DFT results

Q: What does r2SCAN+rVV10 give for HfSc$_2$Se$_3$S (Amm2)?
A: The ρ is 5.91 g/cm3, the E$_{compound}$ − E$_{competing}$ phases is 59 meV per atom, the cohesive energy is 5.61 eV atom⁻¹ and the total DOS at the Fermi energy is 0.42 per eV per atom.

In experiments on CsCl (CsCl structure, Pm-3m), the Young's modulus is 25.17 GPa (polycrystal, 298 K, Voigt-Reuss-Hill average of single-crystal constants, from single-crystal elastic constants). In experiments on CsCl (cubic, Pm-3m), the shear modulus is 10 GPa (polycrystal, 293 K).
Task: estimate the GGA-PBEsol result for B1 cesium chloride.
Answer: isotropic shear modulus μ (Hill approximation) 6.71 GPa, Hill-averaged Young's modulus 17.50 GPa, c$_{11}$ 34.34 GPa, c$_{12}$ 5.05 GPa and c$_{44}$ 3.74 GPa

Q: What does r²SCAN give for Zn$_2$BaO$_3$ (Immm)?
A: The ρ is 6.59 g/cm3, the E$_{compound}$ − E$_{competing}$ phases is 23 meV per atom and the cohesive energy is 4.28 eV atom⁻¹.

Q: What does GGA-PBE give for Li15Al2Si3 (R3m)?
A: The magnetic moment per atom is 0.0 μ_B/atom.

Task: estimate the GGA-PBEsol result for HfInS$_2$ (R-3m) (wavelength: 633, thickness: 10).
Answer: CIELAB b* -9, CIE 1976 a,b chroma 13, α$_{sol}$ (flat surface) 51 %, visible light transmittance of a film 10 nm thick 39 %, spectral width of the hyperbolic region 0.65 eV and absolute reflectance anisotropy between polarizations at 633 nm 27 points

Q: What does derived from a Pourbaix diagram (r2SCAN+U, with tabulated energies of ions and oxides) give for GdMnO$_3$ (gadolinium manganite) (Pnma)?
A: The largest thermodynamic driving force for aqueous decomposition at pH 0 over the 1.23 to 1.8 V potential window, normalized per Mn atom is 3.07 eV.

Q: What does r²SCAN give for TaTi$_2$N$_3$ (P-3m1)?
A: The formation energy is -1.6 eV atom⁻¹.

Q: What does linear response in PBEsol give for Pd$_2$CaSrH$_4$ (P4/mmm)?
A: The electron-phonon coupling constant λ is 0.35.